We ran r2SCAN on YLa3O in Pm-3m and found that its average DOS within approximately ±0.4 eV of the Fermi level is 0.927 states/eV per atom.
When Ca3Ag9Al2 in #71 is calculated with r2SCAN, the ΔEf is -0.19 eV per atom.
We ran r2SCAN on Co21B6Sb2 in #225 and found that its average volume per atom is 10.0 Å³ per atom. When Co21B6Sb2 (Fm-3m) is measured, the volume is 10.25 Å³/atom (diffraction).
We ran r2SCAN on a SrAgSF(101) slab in #129 (S termination above AgF) and found that its surface energy σ is 0.73 J m-2.